Computed values

| Crystal | Symmetry | Case | Method | Volume [Å³/atom] | observed |
|---|---|---|---|---|---|
| SnAu4GeSb2 | No. 74 | ordered, space group Imma, 46% unlike pairs | DFT-PBEsol | 21.6 | - |
| TlPd2Mg | No. 225 | - | DFT (r2SCAN) | 17.2 | - |
| InHg2CuS4 | No. 8 | -2.4% (100) biaxial strain | DFT (r2SCAN) | 22.9 | - |
| copper gallium sulfide | No. 166 | - | DFT (LDA) | 18.6 | CuGaS2 (I-42d): volume = 18.72 Å³/atom (diffraction) |
| Pd2AsTe3 | P-3m1 | - | DFT-PBEsol | 22.4 | - |
| Cu3KSSe | No. 156 | - | HSE03 | 26.0 | - |
| Zn3Zr2Ti | No. 123 | - | hybrid DFT (HSE06) | 17.4 | - |
| B2 PdSc | - | - | DFT (LDA) | 16.8 | volume = 17.69 Å³/atom (diffraction) |